DFT results

Within DFT (r2SCAN), tetragonal SrPd2GeSb (P4/nmm, No. 129) is found to have a N(E_F) including spin-orbit coupling of 0.49 per eV per atom. Within hybrid DFT (HSE06), monoclinic Sr6TeS4Se (C2/m, No. 12) (at a pressure of 1.5 GPa) is found to have an a-axis length of 7.519 Å, a length of lattice vector b of 13.01 Å, a lattice parameter c of 7.515 Å, a D_calc of 4.132 g/cm3, an average nearest-neighbor distance of 2.985 Å and a shortest S–neighbor distance in the first coordination shell of 2.948 Å. BaSn2Sb2 (R-3m) was studied in r2SCAN+rVV10, where its monolayer IP equals 4.31 eV, its monolayer electron affinity χ equals 3.48 eV, its single-layer thickness (outermost atoms, center to center) equals 7.54 Å, its layer strain upon isolation from the bulk equals -0.7 %, its interlayer spacing in the crystal equals 11.14 Å and its shortest distance between atoms in adjacent layers equals 3.65 Å. Within hybrid DFT (HSE06), cubic Ca6SnO8 (Fm-3m, No. 225) is found to have an electronic contribution to the dielectric constant of 3.18, a refractive index of 1.78, a refractive index anisotropy (Δn) of 0.000, a sub-bandgap reflectance of 0.079 and an electronic polarizability of 21.7 Å³ per formula unit. Within DFT (r2SCAN), V2P (Pnma) is found to have a dω/dP of the highest-frequency phonon of 3.6 cm-1/GPa, a Grüneisen constant of the highest-frequency vibration of 1.53, a lowest mode gamma of vibrations at 50 cm-1 or higher of 1.42 and an elastic bulk modulus of 218 GPa. Within r2SCAN+rVV10, trigonal ReW2S2Se4 (P3m1, No. 156) (in the unit cell of ReTi2S2Se4) is found to have an electronic density of states near the Fermi level (within about 0.2 eV) of 0.182 states/eV per atom. monoclinic Mg2Nb2O7 (C2/m, No. 12) was studied in r2SCAN with spin–orbit coupling, where its VB spin splitting equals 0.00 meV, its spin-splitting coefficient α_VB equals 0.00 eV Å, its spin-splitting energy ΔE (CB) equals 0.00 meV and its SOC-induced spin-splitting parameter α (conduction band) equals 0.00 eV Å. Within DFT (r2SCAN), a (001)-oriented surface of tetragonal MoIr2 (I41/amd, No. 141) (film thickness 11.5 Å) is found to have a vacuum work function of 5.07 eV. monoclinic Y6Mg2C (C2/m, No. 12) was studied in DFT (r2SCAN), where its CIELAB lightness L* equals 74, its a* equals -2, its CIELAB b* equals 9 and its C*_ab equals 9. orthorhombic LaYPd4Ga2 (Pmc21, No. 26) was studied in DFT (r2SCAN), where its volume per atom equals 19.0 Å^3/atom. Within HISS, triclinic C24H56BiI9N4 (P-1, No. 2) (+1.5% [010] uniaxial strain) is found to have a computed smallest direct gap of 3.170 eV and a directionally averaged hole effective mass (harmonic mean) of 2.908 m_0. When unstrained C24H56BiI9N4 (P-1) is measured, the optical gap is 1.58 eV (absorption onset). triclinic C9H11ClN2O (P-1, No. 2) was studied in r2SCAN+rVV10, where its bulk/shear modulus ratio equals 3.29, its longitudinal acoustic velocity equals 3.66 km/s, its transverse sound velocity equals 1.70 km/s, its Debye sound velocity v_D equals 1.92 km/s, its Debye temperature T_D equals 268 K and its minimal lattice thermal conductivity (k_min) equals 0.87 W m-1 K-1. Within DFT (r2SCAN), WRhPt4 (Pmmm) is found to have a W 5d contribution to N(E_F) in states per eV per W atom of 0.62, a Rh 4d contribution to N(E_F) in states per eV per Rh atom of 1.25 and a Pt 5d contribution to N(E_F) in states per eV per Pt atom of 0.48. Within r2SCAN with HSE06 band edges, Si(Ga) in trigonal ordered CuGa0.5Al0.5O2 (P-3m1, No. 164) is found to have a trap level E_t − E_v (+/0) of 2.80 eV and a trap depth E_c − E_t (+/0) of 0.09 eV. trigonal ordered Ti1.5Hf1.5C2 (P3m1, No. 156) was studied in hybrid DFT (HSE06), where its volume per atom equals 13.8 Å^3/atom. Within DFT (r2SCAN), TbMn2Ge2 (I4/mmm) is found to have a n(Ge 4p) per atom summed over filled states of 3.3 and an occupied Ge 4p band centre relative to E_F of -3.35 eV. A (01-2)-oriented surface of triclinic Pd(AsF6)2 (P-1, No. 2) (top layer half a plane of F, then half a plane of F, half a plane of PdAs2, half a plane of F, half a plane of F and 2 F) was studied in r2SCAN+rVV10, where its μ_loc (topmost Pd atoms) equals 1.45 μ_B. orthorhombic Na2MnTiF8 (Cmmm, No. 65) was studied in r2SCAN+U, where its average Bader volume of Na equals 8.0 Å3, its average Bader volume of Mn equals 11.6 Å3, its average Bader volume of Ti equals 6.5 Å3 and its average Bader volume of F equals 16.0 Å3. Within MS-B86bl, orthorhombic ordered YSc3Sb0.5As3.5 (Imm2, No. 44) is found to have a formation enthalpy of -1.39 eV per atom. Within r2SCAN+rVV10, tetragonal Cu2SiTe4 (P-42m, No. 111) is found to have an unscreened Drude plasma energy of 3.49 eV, a smallest eigenvalue of the unscreened plasma frequency tensor of 3.33 eV, a lowest volume plasmon energy E_p of 1.54 eV, an above-plasmon transparency window width of 0.00 eV, a solar absorptance at zero transmittance of 58 % and a luminous transmittance of a 10 nm thick film of 71 %. Within DFT (r2SCAN), a (101)-oriented surface of D022 TaPd3 (I4/mmm, No. 139) (top layer Pd, then Ta and, on the other side, top layer Pd, then Pd and Ta) is found to have an average surface formation energy of 2.37 J m-2 and a tensile surface stress averaged over both faces and all in-plane directions of 2.8 N/m. Within DFT (r2SCAN), cubic Sc2PtZn (Fm-3m, No. 225) is found to have a small-sphere absorption in water over the 400–700 nm range of 23 μm²/μm³ and a small-sphere absorption in water over the 700–1350 nm range of 8.4 μm²/μm³. Within DFT (r2SCAN), monoclinic YNi3Ge2 (C2/m, No. 12) is found to have a net spin moment of 0.06 Bohr magnetons per atom. Within PET-OMAD-S (machine-learned potential), Ga2B2N3P (R3m) (remark: without LO-TO splitting) is found to have a highest-frequency Γ mode without LO–TO splitting of 1102 cm^-1.